First-principles data

Formula	Space group	Case	Method	Result	expt.
monoclinic BaV2OF6	#9	-	DFT (r2SCAN)	density 4.68 g/cm³; energy above competing phases 21 meV/atom; cohesive energy 5.42 eV/atom	-
K2BaCoO4	I-42m	-	r2SCAN+U	density 3.87 g/cm³	-
trigonal Rb3Sb2Br9	#164	-	DFT-PBE	volume 39 Å³/atom	volume = 37.89 Å³/atom (diffraction)
cubic ScNiSb	#216	in the LuNiSb lattice	DFT-PBEsol	largest spin moment on one atom 0.000 μB	-
δ′-LiAl3	-	-	PET-OMat-S (machine-learned potential)	energy of formation -0.1 eV/atom	-
orthorhombic ZrNbAl	#62	-	DFT (r2SCAN)	energy above competing phases 82 meV/atom	-
monoclinic LiAl3O(BO4)(BO3)	#11	-	DFT (r2SCAN)	net moment 0.0 μB/atom	-
2H-SnS2	P-3m1	at 1 GPa	hybrid DFT (HSE06)	calculated smallest direct gap 2.590 eV	SnS2 (P-3m1) at ambient pressure: smallest direct gap = 2.88 eV (optical measurement)
NiAs-type PtSn	#194	at 6 gigapascals	optB88-vdW	density of states within about 0.2 eV of the Fermi level 0.380 states/eV per atom; mean Fermi velocity 9.396 10⁵ m/s	-
CrNbVO6	P42nm	-	DFT (r2SCAN)	density 5.15 g/cm³; energy above competing phases 9 meV/atom; cohesive energy 6.19 eV/atom	-
rhombohedral Tb2HfN2S2	#160	-	DFT (r2SCAN)	energy of formation -2.1 eV/atom	-
rhombohedral Li2Zn2Se3	#166	temperature: 300, bands: hse06, carriers: holes, doping: 19	strained cells' stresses (r2SCAN+rVV10)	longitudinal modulus, as AMSET was given it 63 GPa	-
K3Co2F7	I4/mmm	-	DFT (r2SCAN)	calculated least direct gap 1.41 eV	-
SnSe with 10^15 silver dopant atoms per cubic centimetre, synthesized at 500 °C with the anion share set to 1	-	-	HSE (33% exact exchange) with charged-cell correction	acceptor level 0.000865 eV	-
trigonal TcRuOs7C	#156	-	DFT (r2SCAN)	density 19.49 g/cm³; cohesive energy 7.66 eV/atom; states at Fermi level 0.566 per eV per atom	-
tetragonal SrYGaO4	#107	at 4 gigapascals	DFT (LDA)	hole mass (harmonic mean over directions) 1.552 m_e	-
CuZn3GaS5	C2221	temperature: 300	Boltzmann equation in r2SCAN	mean lattice thermal conductivity in r2SCAN at 300 K 15.5 W/(m K); lattice thermal conductivity in its worst direction at 300 K by the Boltzmann equation in r2SCAN 14.23 W/(m K); ratio of the best direction's lattice thermal conductivity to the worst's at 300 K by the Boltzmann equation in r2SCAN 1.14; mean width of the phonons, as a share of their frequency, at 300 K by the Boltzmann equation in r2SCAN 2.1 %	-
zinc-blende BP	-	-3% (111) biaxial strain	GW (G0W0 from PBEsol)	calculated smallest direct gap 3.744 eV	BP (F-43m): smallest direct gap = 4.25 eV (film, photo- and electroreflectance)
MnFeB	P4/mbm	-	DFT (r2SCAN)	density 7.04 g/cm³; energy above competing phases 83 meV/atom; cohesive energy 4.92 eV/atom; states at Fermi level 0.49 per eV per atom	-
KH2F3	P3121	-	hybrid DFT (HSE06)	calculated least direct gap 9.36 eV	-
CsCl-type PuRu	#221	-	DFT-PBE	largest atomic moment 4.59 μB; magnetisation 1.32 T; size of the spin polarisation at Fermi level 82 %; lead of parallel spins over the best other order 60 meV per magnetic atom	-
VCrP	P4/nmm	no spin	DFT-PBE	energy of formation -0.5 eV/atom	-
PtAu	R-3m	-	DFT-PBEsol	phonon-limited resistivity at 300 K 8 μΩ cm	Au0.5Pt0.5 (alloy): resistivity = 43.5 μΩ cm (quenched single-phase solid solution, approximate maximum near 50% Au)
monoclinic KVMoO6	#8	-	DFT-PBEsol	volume 14 Å³/atom	-